Calculated properties

Ti replacing vanadium in a sheet of vanadium cadmium bromide V2CdBr6 (1 in 10) was studied in HISS, where its electron affinity (EA) equals 2.87 eV.
In the lab, CaF2 (Fm-3m) shows a smallest direct gap of 12.1 eV (far-UV reflectance). Within r²SCANh, the calcium fluoride CaF2 in Fm-3m is found to have a calculated smallest valence-to-conduction band separation at the same k-point of 9.34 eV.
Within PBEsol, C replacing O in infinite-layer NiLaO2 (1 in 16) (remark: doubtful) is found to have a ΔE_sub of 5.55 eV.
the calcium europium iodide CaEuI4 in P2/m was studied in r²SCAN+rVV10, where its Eu spin moment magnitude (with SOC) equals 6.90 μ_B and its net spin magnetisation including spin-orbit coupling equals 6.98 μB per formula unit.
Within r²SCAN with HSE06 band edges, Cl replacing O in bismuth tin oxide Bi12SnO20 in I23 (site 8c at 0.19 0.19 0.19) is found to have a (−1/+1) charge transition level above the VBM of 3.06 eV.
The (101) face of yttrium nickel silicide YNi2Si2 in I4/mmm (top layer Y, then Ni and, on the other side, top layer Ni, then Si) was studied in r2SCAN, where its surface energy γ̄ (mean of top and bottom surfaces) equals 1.98 J/m² and its half the trace of the mean surface stress tensor (tensile positive) equals 0.8 N/m.
Within r2SCAN, ScRhGa2 intermetallic in Cmcm is found to have a bulk modulus B_0 of 125 GPa.
Within r²SCAN+rVV10, CuBa2O2Br in R-3m is found to have an average Bader volume of Ba of 27.3 Å^3, an average Bader volume of Cu of 25.3 Å^3, an average Bader volume of O of 17.5 Å^3 and an average Bader volume of Br of 39.3 Å^3.
When Mg2Ga (P-62c) is measured, the density is 3.25 g/cm³ (single crystal, X-ray density). Within r2SCAN, Mg2Ga intermetallic in P-62c is found to have a calculated density of 3.33 g/cm3, a signed distance to the hull of all other phases (positive above) of -3 meV atom⁻¹, a cohesion energy of 2.24 eV/atom and a N(E_F) of 0.29 per eV per atom.
Y5RuPd4 intermetallic in P4/mmm was studied in r2SCAN, where its absorption cross section per unit volume of a small sphere in water from 400 to 700 nm equals 29 μm²/μm³ and its absorption cross section per unit volume of a small sphere in water from 700 to 1350 nm equals 6.0 μm²/μm³.
the yttrium silver germanide YAgGe in P-62m was studied in r2SCAN, where its solar-weighted absorptance of an optically thick sample equals 51 %, its fraction of daylight transmitted by a 10-nm-thick film equals 24 %, its energy width ΔE of the hyperbolic window equals 0.00 eV and its mean interband ε″ (800–2500 nm) equals 18.
In3S4 in P3m1 was studied in PBEsol, where its bulk modulus B_0 equals 56 GPa.
Within r²SCAN+U and HSE06, orthorhombic FeGdO3 is found to have an ε_∞ of 5.12, an ε_ionic of 20.4, an index of refraction of 2.26, an optical anisotropy Δn of 0.041, a below-bandgap Fresnel reflectance of 0.150 and an α_e of 7.97 Å³ per formula unit.
Within r2SCAN, Fe2Rh intermetallic in Cmcm is found to have a local magnetic moment on Rh of 1.04 μ_B.
the cobalt zirconium sulfide CoZr3S6 in R-3 was studied in HSE06, where its calculated energy gap equals 0.00 eV.
Within r²SCAN+rVV10, Pm-3n Nb3Pt(100) on Pnma Sb2Se3(100) (remark: this method failed a lab check: work of separation) is found to have a W_sep of 2.64 J/m².
the radium strontium nitride Ra2SrN2 in P-3m1 was studied in r²SCAN+rVV10, where its ε″ (interband, 3 eV) equals 12 and its ε″ (interband, 5 eV) equals 3.8.
Within r²SCAN + spin-orbit coupling, Zn5Te4Se in P3m1 (remark: The undoped crystal's own electrons and holes change the coefficient by 10 μV/K or more up to 10¹⁸ per cm³ at 900 K, and the second set's often at heavier doping and lower temperature too. Those values hang on the gap, and on giving electrons and holes the same relaxation time. r2SCAN usually makes a gap too narrow. HSE06 gives these bands a gap of 1.22 eV) is found to have an undoped Seebeck coefficient α at 600 K (scattering rate ∝ DOS) of -487 uV/K and an undoped Seebeck coefficient α at 900 K (scattering rate ∝ DOS) of -398 uV/K.
amorphous Co76P24 was studied in r2SCAN (remark: a learned potential made the glass), where its mass density (ρ) equals 7.982 g/cm3, its average coordination number equals 11.83, its average bond length equals 2.474 Å and its energy of formation equals -0.152 eV/atom.
Within r²SCAN+rVV10, C11H12Cl2N2OS in P-1 is found to have a mean Bader effective charge Q_B of C of 0.26 e, a mean Bader effective charge Q_B of H of 0.12 e, a mean Bader effective charge Q_B of O of -1.24 e, a mean Bader effective charge Q_B of N of -1.33 e, a mean Bader effective charge Q_B of S of 0.01 e and a mean Bader effective charge Q_B of Cl of -0.22 e.
Zr2Ru intermetallic in I4/mmm was studied in PET-OMAD-S (machine-learned potential), where its elastic modulus C44 equals 59.22 GPa, its polycrystalline Poisson's ratio ν (Hill average) equals 0.295, its aggregate compressional wave velocity V_P equals 5.014 km/s, its transverse sound velocity v_t of the polycrystalline aggregate equals 2.704 km/s and its θ_D from the mean sound velocity equals 340.2 K.
SnBe2SiP4 in I-4 was studied in r2SCAN (remark: signs depend on the cell's orientation), where its electronic term of the EO tensor element r63 equals -1.23 pm/V, its electronic term of the EO tensor element r41 equals -1.27 pm/V, its electronic term of the EO tensor element r51 equals 0.27 pm/V and its electronic term of the EO tensor element r13 equals 0.26 pm/V.
Within r2SCAN, HfPdGa2 intermetallic in P4/mmm is found to have a 450 nm reflectance of 47 %, a 550 nm reflectance of 52 %, a 633 nm reflectance of 54 % and a 650 nm reflectance of 54 %.
A Si vacancy defect in CdMgSi2As4 in I-4 (site 2d at 0 0.5 0.75) was studied in r²SCAN with HSE06 band edges (remark: further charges may be stable), where its unpaired-spin count for q = +2 equals 0.00, its unpaired-spin count for q = +1 equals 1, its unpaired-spin count for q = 0 equals 0.00, its unpaired-spin count for q = -3 equals 1 and its unpaired-spin count for q = -4 equals 0.00.